First-principles data

Q: What does r2SCAN+rVV10 give for CuAs2Cl in #160?
A: The computed lowest direct bandgap is 0.88 eV.

Q: What does r2SCAN give for a neutral As interstitial in Ga6Al2N5As3 in #1 (32-atom host supercell)?
A: The DOS within ~0.4 eV of E_F is 0.081 states/eV per atom.

Task: estimate the r2SCAN+rVV10 result for a SnGeO3(0001) slab in #148 (terminated by Sn over 3 O, from the bulk band edges).
Answer: valence band maximum below the vacuum level 4.93 eV

Q: What does rVV10 give for A15 Mo3Ga in #223?
A: The unit-cell edge length a is 5.003 Å.
In experiments on it, a = 4.939 Å (65 K, diffraction).

Task: estimate the HISS result for intermetallic LaYAl2 in #123.
Answer: lowest zone-center optical phonon frequency (negative if imaginary) 99.06 1/cm

Task: estimate the r2SCAN+U result for MgCoF4 in I41md (at 300 K).
Answer: 100 × F_cubic/F_harmonic at classical thermal displacements 21, four-phonon scattering as a percentage of all scattering of heat-carrying phonons 9 and 100 × κ_C/(κ_P + κ_C) 6

Task: estimate the r2SCAN+rVV10 result for Ba10N5IBr4 in #166.
Answer: Ba 5p orbital occupancy per atom 6.0, occupied Ba 5p band center relative to the valence band maximum -12.65 eV, N 2p orbital occupancy per atom 4.8, occupied N 2p band center relative to the valence band maximum -0.51 eV, I 5p orbital occupancy per atom 5.7 and occupied I 5p band center relative to the valence band maximum -3.32 eV

Task: estimate the r2SCAN result for intermetallic HfTaRu2 in #123.
Answer: unscreened intraband plasma energy 5.02 eV, lowest plasmon energy ħω_pl 15.85 eV, solar absorptance of an opaque sample 46 %, visible light transmittance of a 10 nm film 21 %, bandwidth of hyperbolic dispersion 0.00 eV and ⟨ε_2^inter⟩ (800–2500 nm) 28

Task: estimate the LDA result for InAl3P2Sb2 in #8.
Answer: computed band gap 0.68 eV

Q: What does r2SCAN+rVV10 with HSE06 band edges give for substitutional N on the Se site in barium yttrium copper selenide BaYCuSe3 in #63 (growth environment most conducive to this defect, lattice site 4c (0, 0.93, 0.25)) (remark: further charges may be stable)?
A: The E_form at the VBM (q = 0) is 2.87 eV and the E_form at the VBM (q = -1) is 3.27 eV.

Q: What does HSE06 give for an As vacancy in Al4SbAs3 in #215?
A: The (3+/+) level relative to the valence band maximum is 0.12 eV, the (3+/+) level's depth below the conduction band minimum is 1.24 eV, the (+/-) level relative to the valence band maximum is 0.74 eV and the (+/-) level's depth below the conduction band minimum is 0.62 eV.

Task: estimate the r2SCAN+rVV10 result for C2H8ClN5O in #2.
Answer: elastic shear modulus 6.6 GPa, Young's modulus E 17.8 GPa, Poisson ratio 0.34, ρ 1.63 g/cm^3, bulk modulus −V(∂P/∂V) 16.6 GPa and A^U 11

Task: estimate the r2SCAN result for Ag2LiAsSe4 in #82.
Answer: atomic volume 25.2 Å³/atom

Q: What does r2SCAN give for the barium lanthanum oxide BaLa2O4 in #63 (calculated at 300 K)?
A: The phonon frequency at 50% of cumulative κ_lat (grain size 100 nm) is 74 1/cm and the phonon frequency at 90% of cumulative κ_lat (grain size 100 nm) is 172 1/cm.

Task: estimate the r2SCAN result for intermetallic Zr2Nb2Pd in #139.
Answer: ρ × λ parallel to the c axis 15.48 10⁻¹⁶ Ω m²

Q: What does B3LYP give for yttrium aluminum garnet (YAG)?
A: The elastic constant C33 is 321 GPa, the elastic constant C44 is 114 GPa and the elastic constant C66 is 114 GPa.
As measured, Y3Al5O12 (Ia-3d) has a C44 of 115 GPa (garnet, single crystal, 298 K).

Task: estimate the r2SCAN result for Li2SiAs2 in Ibam.
Answer: electron effective mass 0.40 m_0

Q: What does HSE06 with spin–orbit coupling give for holes in RbSb2 in C2/m?
A: The thermopower S with 1e+18 carriers/cm³ at 600 K is 535 uV/K, the thermopower S with 1e+19 carriers/cm³ at 600 K is 339 uV/K, the thermopower S with 1e+20 carriers/cm³ at 600 K is 159 uV/K and the thermopower S with 1e+21 carriers/cm³ at 600 K is 45 uV/K.

Task: estimate the r2SCAN result for intermetallic Cu3Sn4 in #12.
Answer: resistivity × MFP, worst axis 12.7 ×10⁻¹⁶ Ω m²

Q: What does r2SCAN give for substitutional Sr on the Zr site in monoclinic zirconia (remark: the host may rearrange around Sr_Zr(0))?
A: The metastable (+/0) level relative to the valence band maximum is -0.39 eV and the metastable (0/-) level relative to the valence band maximum is 0.61 eV.

Q: What does TASK give for CuHg2AlSe4 in I-4?
A: The hole effective mass (harmonic mean over directions) is 0.247 m_0.

Q: What does r2SCAN+rVV10 give for RbLi(NH2)2 in #62?
A: The electron effective mass is 0.49 m_0.

Task: estimate the r2SCAN result for Tl3(SO4)F in #215.
Answer: distance to the convex hull 34 meV per atom, cohesion energy 3.84 eV atom⁻¹, ρ 6.95 g/cm^3 and energy of formation including the spin-orbit interaction -1.393 eV atom⁻¹

Task: estimate the r2SCAN+rVV10 result for Ga2SbTe4 in P4/nnc.
Answer: principal component of the electric field gradient at the antimony site -21.5 ×10²¹ V/m², η of the EFG at Sb 0.00, magnitude of C_Q(Sb) 283 MHz, highest Sb NQR frequency 84.9 MHz, principal component of the electric field gradient at the tellurium site -18.5 ×10²¹ V/m² and η of the EFG at Te 0.46

Task: estimate the r2SCAN+U result for the cobalt iron aluminum oxide CoFeAlO4 in #76.
Answer: elastic shear modulus 85.7 GPa, Young's modulus E 226 GPa, Poisson ratio 0.32, ρ 4.89 g/cm^3, bulk modulus −V(∂P/∂V) 206 GPa and A^U 0.42

Q: What does r2SCAN give for SmCo4B in P6/mmm?
A: The interband ε_2 at 3 eV is 15 and the interband ε_2 at 5 eV is 7.1.

Task: estimate the HSE06 result for F on Te's site in ZnAlSbTe in R3m.
Answer: (+/-) level relative to the valence band maximum 1.26 eV, (+/-) level's depth below the conduction band minimum 0.79 eV, (-/3-) level relative to the valence band maximum 2.03 eV and (-/3-) level's depth below the conduction band minimum 0.02 eV

Q: What does r2SCAN+rVV10 give for Mg(0001) grown on cubic ZrO2(111) (remark: this method failed a lab check: work of separation)?
A: The W_sep is 0.606 J/m².

Task: estimate the r2SCAN result for the magnesium chromium carbide Mg2Cr5C3 in #6.
Answer: maximum local moment m_max 2.26 μ_B, volume magnetization μ_0M 0.01 T and abs((N_↑ − N_↓)/(N_↑ + N_↓)) at E_F 8 %

Q: What does r2SCAN give for ScCuS2O8 in #12?
A: The median photon energy hν for optical transitions is 10.88 eV.

Task: estimate the r2SCAN result for the lanthanum palladium gold phosphide La2Pd4AuP3 in #115.
Answer: interband ε_2 at 3 eV 11 and interband ε_2 at 5 eV 7.7

Q: What does r2SCAN+rVV10 give for the (010) surface of Sn2SeS in Pmc21?
A: The surface formation energy is 0.36 J/m².